Compound  Symmetry  System  Theory  Calculated direct band gap [eV]  observed
rhombohedral LiS2Y  R-3m, No. 166  -  GW (G0W0@PBE)  4.233  -
zinc-blende aluminum phosphide  F-43m, No. 216  biaxially strained by +1% in the (001) plane  PBE0  4.775  unstrained AlP (F-43m): smallest direct gap = 3.62 eV (experimental value from Madelung's handbook)